According to PBEsol+DMFT, LaCo2SiN (Cmcm) (on the lattice of LaMn2SiN) has a Sommerfeld parameter γ of 31.610 mJ/(mol K²). At the PBEsol+DMFT level, LaTiSiGe2 (I-4m2) shows a Sommerfeld parameter γ of 6.695 mJ/(mol K²). According to PBEsol+DMFT, Mo2VSe6 (Cm) has a Sommerfeld parameter γ of 14.580 mJ/(mol K²). According to PBEsol+DMFT, VWAsP (Pmn21) has a Sommerfeld parameter γ of 7.000 mJ/(mol K²). At the PBEsol+DMFT level, Nb4Rh (I4/m) shows a Sommerfeld parameter γ of 8.825 mJ/(mol K²). According to PBEsol+DMFT, HfTiGe (P4/nmm) (biaxial ε∥ = +3%, (110) plane) has a Sommerfeld parameter γ of 6.765 mJ/(mol K²). According to PBEsol+DMFT, the CaCo2As2 (100) surface (P4/nmm) (4.0 Å thin film) has a Sommerfeld parameter γ of 27.300 mJ/(mol K²). According to PBEsol+DMFT, Ta2Nb2Mn3Fe (Pmm2) (2 + 2 superlattice) has a Sommerfeld parameter γ of 20.808 mJ/(mol K²). At the PBEsol+DMFT level, MoPt3 (Pm-3m) shows a Sommerfeld parameter γ of 23.844 mJ/(mol K²). According to PBEsol+DMFT, ZrCr2B4 (Immm) has a Sommerfeld parameter γ of 16.751 mJ/(mol K²). According to PBEsol+DMFT, CrSnGe (I4mm) has a Sommerfeld parameter γ of 7.287 mJ/(mol K²). According to PBEsol+DMFT, Sc2TaCo2 (Cmmm) has a Sommerfeld parameter γ of 17.295 mJ/(mol K²). According to PBEsol+DMFT, BaFePtP2 (F222) (-3% strain applied along the [110] axis) has a Sommerfeld parameter γ of 12.180 mJ/(mol K²). At the PBEsol+DMFT level, CoAgAl2 (Fm-3m) shows a Sommerfeld parameter γ of 8.236 mJ/(mol K²). According to PBEsol+DMFT, Zr2Co (I4/mcm) has a Sommerfeld parameter γ of 9.258 mJ/(mol K²). In the lab, Zr2Co (I4/mcm) shows a Sommerfeld coefficient of 27.99 mJ/(mol K²) (at a low temperature, by calorimetry). According to PBEsol+DMFT, CuClI (P-1) has a Sommerfeld parameter γ of 2.481 mJ/(mol K²). According to PBEsol+DMFT, PbNiBiF (P4/nmm) has a Sommerfeld parameter γ of 7.356 mJ/(mol K²). According to PBEsol+DMFT, CoCu (P-3m1) has a Sommerfeld parameter γ of 16.782 mJ/(mol K²). According to PBEsol+DMFT, Ni6AgCu (P-1) has a Sommerfeld parameter γ of 140.72 mJ/(mol K²). According to PBEsol+DMFT, the HfNiGe (10-10) surface (P63mc) (3.5 Å thin film) has a Sommerfeld parameter γ of 13.746 mJ/(mol K²). According to PBEsol+DMFT, Ti6Y2N (P-3m1) has a Sommerfeld parameter γ of 24.714 mJ/(mol K²). At the PBEsol+DMFT level, MoP4 (C2/m) shows a Sommerfeld parameter γ of 4.880 mJ/(mol K²). At the PBEsol+DMFT level, TiWGe4 (F222) shows a Sommerfeld parameter γ of 5.976 mJ/(mol K²). According to PBEsol+DMFT, Fe6IrPdAl8 (I4/mmm) has a Sommerfeld parameter γ of 76.38 mJ/(mol K²). According to PBEsol+DMFT, the CrP2 (100) surface (C2/m) (7.1 Å thin film) has a Sommerfeld parameter γ of 5.652 mJ/(mol K²). According to PBEsol+DMFT, a (110)-oriented film of ordered W0.5Mo0.5Ge2 (≈9 Å thick, Mo → Ta substitution at the outermost Mo sites) has a Sommerfeld parameter γ of 4.491 mJ/(mol K²). At the PBEsol+DMFT level, the RuO3 (11-20) surface (P6322) (4.7 Å thin film) shows a Sommerfeld parameter γ of 9.796 mJ/(mol K²). According to PBEsol+DMFT, Rh2CoSe6 (C2/m) has a Sommerfeld parameter γ of 8.100 mJ/(mol K²). According to PBEsol+DMFT, Pt2Mo-type VNi2 (Immm) (biaxial ε∥ = -0.8%, (010) plane) has a Sommerfeld parameter γ of 8.310 mJ/(mol K²). At the PBEsol+DMFT level, the Co2PdNi4 (11-20) surface (R3m) (3.8 Å thin film) shows a Sommerfeld parameter γ of 272.86 mJ/(mol K²). According to PBEsol+DMFT, MgNi6Ga (P4/mmm) has a Sommerfeld parameter γ of 60.120 mJ/(mol K²). According to PBEsol+DMFT, NbMoSeTe3 (P3m1) (biaxial ε∥ = -3%, (0001) plane) has a Sommerfeld parameter γ of 12.162 mJ/(mol K²).